Compound, Symmetry, System, lab value, Method, Remark, Result
In₄BAs₅, R3m, keeping the In₄BSb₅ lattice, -, HSEsol+SOC, -, calculated smallest direct gap 0.199 eV
Sc2SnO, Pnma, -, -, r²SCAN, -, bulk modulus 80 GPa
C2H3AgClN, P21/m, -, -, HSE06+BSE, -, binding energy of the lowest direct exciton 1.322 eV; energy of the lowest bright exciton 3.255 eV; refractive index at 589 nm with excitons 1.923
Rb₂Ag₂PdTe₃, P2₁/m, -, -, r2SCAN+rVV10, -, bulk modulus 30 GPa
AgPbSeF, P4/nmm, "-1.5% biaxial strain in the (001) plane, other dimensions held", -, r²SCAN, -, calculated band gap 1.59 eV
Cu₂SiSe₃(010) [Cc] on top of Dy₂O₃(110) [Ia-3], -, -, -, r2SCAN+rVV10 with HSE06 band edges, 4f levels left out, valence offset (film less substrate) 3.31 eV; conduction offset (film less substrate) -0.77 eV
Mg₂RuIrSn₄, Amm2, -, -, r²SCAN, -, elastic constant (C11) 164 GPa; elastic constant (C12) 84.7 GPa; elastic constant (C13) 69.2 GPa; elastic constant (C22) 129 GPa; elastic constant (C23) 74.2 GPa; elastic constant (C33) 169 GPa
RbLaO₂(10-14) [R-3m] on top of SiC(110) [F-43m], -, -, -, r2SCAN+rVV10 with HSE06 band edges, -, valence offset (film less substrate) 0.24 eV; conduction offset (film less substrate) 2.76 eV
Ti₆MnC₆N(3-2-12), R-3, -, -, r²SCAN, -, surface energy 1.66 J/m2
Li13Sn5, P-3m1, "(0001) surface, ending in half a plane of Li over Li and Sn", -, r²SCAN, -, tensile surface stress averaged over directions 0.0 N/m
MgIrIn, P4₂/mmc, -, -, r²SCAN, -, field gradient Vzz (Mg) 4.08 ×10²¹ V/m²; field gradient's asymmetry (Mg) 0.61; quadrupole coupling size (Mg) 19.7 MHz; highest NQR line (Mg) 5.55 MHz; field gradient Vzz (In) 32.5 ×10²¹ V/m²; field gradient's asymmetry (In) 0.46
Y6SbSe5, C2/m, -, -, r2SCAN+rVV10, -, unscreened plasma energy of free electrons 4.39 eV; least unscreened plasma energy over polarisations 3.97 eV; lowest plasmon 2.19 eV; width of clear window above plasmon 0.00 eV; plasmonic quality −ε1/ε2 at 633 nm 1.0; sunlight absorbed by an opaque piece 41 %
"AlAs(110) [F-43m] on top of AlInP₂(100) [P-4m2] [zincblende (110)], coincidence cell 3", -, -, -, r2SCAN+rVV10 with dielectric-dependent hybrid r2SCAN band edges, this method missed its lab check, valence offset (film less substrate) 0.04 eV; conduction offset (film less substrate) -0.09 eV
Rb2LiSrBr5, Cmc21, -, -, r2SCAN+rVV10, -, "electrons per atom (filled shells, Rb 4p) 6.0; band centre from the valence band top (filled shells, Rb 4p) -8.82 eV; electrons per atom (filled shells, Br 4p) 5.8; band centre from the valence band top (filled shells, Br 4p) -0.96 eV"
Cu₃ScS₃, R-3, -, -, r²SCAN, without LO-TO splitting, highest zone-center phonon 334 cm-1
Mg₃Ga₁₃, Amm2, -, -, r²SCAN, -, mean Bader charge (Mg) 1.55 e; mean Bader charge (Ga) -0.36 e
hexagonal lanthanum(III) oxide, -, substitutional F impurity at the O site, -, PBE0, a level of F_O(0) may be missing, metastable transition level above valence band (+1/0) 5.42 eV; metastable transition level above valence band (0/-1) 5.43 eV
magnesium tetraboride (MgB₄), Pnma, -, "a = 5.464, b = 4.428, c = 7.472 Å (diffraction, on the paper's own axes)", AM05, -, lattice constant a 5.422 Å; lattice constant b 4.378 Å; lattice constant c 7.431 Å
Rb2Zr(IO3)6, R-3, -, -, r²SCAN, -, gap slope with pressure -76.5 meV/GPa; calculated gap slope with log volume 2.00 eV; calculated least direct gap slope with log volume 0.76 eV; hydrostatic bulk modulus 26.1 GPa
amorphous Ca0.8Al0.2O1.1 on SiGe, -, -, -, r2SCAN with hybrid band edges, a learned potential made the glass; this method failed its lab check, electron barrier 1.905 eV; hole barrier 2.688 eV
SrHgO₂, -, "film, in (11-20) orientation,, around 12 angstroms thick, outermost mercury swapped out for magnesium", -, optB88-vdW, -, calculated band gap 2.11 eV
Na₃Ba₂NpO₆, C2/m, -, -, r2SCAN+U, -, nearest neighbours (Np–O) 2.15 Å; nearest neighbours (Na–O) 2.36 Å; nearest neighbours (Ba–O) 2.64 Å
BiCuPtS₃, P2₁2₁2₁, -, -, r2SCAN with spin-orbit coupling, -, spin splitting at the conduction edge in r2SCAN 280 meV; linear coefficient of the conduction edge's spin splitting in r2SCAN 1.70 eV Å; share of Rashba's pattern in the conduction edge's spins in r2SCAN 0.00 %; share of the conduction edge's spins on one axis in r2SCAN 98 %; overall share of the conduction edge's spins on one axis in r2SCAN 95 %; valley splitting of the valence edge in r2SCAN 0.000 meV
SrPd₆Pt₆, Immm, -, -, r²SCAN, -, field gradient Vzz (Sr) 0.53 ×10²¹ V/m²; field gradient's asymmetry (Sr) 0.27; quadrupole coupling size (Sr) 3.91 MHz; highest NQR line (Sr) 0.647 MHz
layered double perovskite BaLaCo₂O₆, -, "neutral vacancy on the Ba sublattice, Ba-rich", -, r2SCAN+U, -, unrelaxed formation energy 9.43 eV; change of net moment 0.0 μB
LaRu2As2, I4/mmm, -, -, r²SCAN, "metallic, and in good metals electrons carry most of the heat", electronic thermal conductivity by Wiedemann Franz at 300 K 8.5 W/(m K); bulk over shear modulus 1.96; longitudinal sound speed 4.65 km/s; transverse sound speed 2.56 km/s; mean sound speed 2.86 km/s; Debye temperature 318 K; minimum lattice thermal conductivity 0.76 W/(m K)
Ni₁₅AlSi₄, P4/mmm, -, -, r²SCAN, -, plasma frequency 1.90 eV; rms Fermi velocity 1.65 ×10⁵ m/s; resistivity times mean free path 27.0 ×10⁻¹⁶ Ω m²; lowest plasma frequency 1.70 eV; highest plasma frequency 2.00 eV; resistivity times mean free path along best axis 23.4 ×10⁻¹⁶ Ω m²
LaYB₁₂, Fm-3m, -, -, r²SCAN, -, formation energy -0.54 eV/atom
orthorhombic carnegieite NaAlSiO₄, -, "Al-on-Na antisite, 4a (0.02, 0.05, 0)", -, HSE06, further charges may be stable, transition level above valence band (+2/+1) 4.39 eV; transition level below conduction band (+2/+1) 2.13 eV; transition level above valence band (+1/0) 4.44 eV; transition level below conduction band (+1/0) 2.08 eV
RbAu(SeO₄)₂, P-1, -, -, r2SCAN shifted to the HSE06 gap, -, onset of direct absorption at 1 per μm 4.13 eV; calculated onset above band gap 0.50 eV; onset of direct absorption at 10 per μm 4.21 eV; direct absorption at 589 nm 0.00 per μm; efficiency of an ideal solar cell 0.5 μm thick by direct absorption 0.1 %
palladium(II) hexafluoropalladate(IV) (PdF₃), P321, -, -, r²SCAN, -, mean phonon frequency 254 cm-1; Debye temperature of the mean phonon frequency 488 K; widest phonon gap 55 cm-1; zero point energy 47.3 meV/atom; isochoric specific heat at 298 K 0.526 J/(g K)
Pb₁₅Zr₁₆WO₄₈, P1, -, -, r²SCAN, with spin-orbit coupling, energy above competing phases 130 meV/atom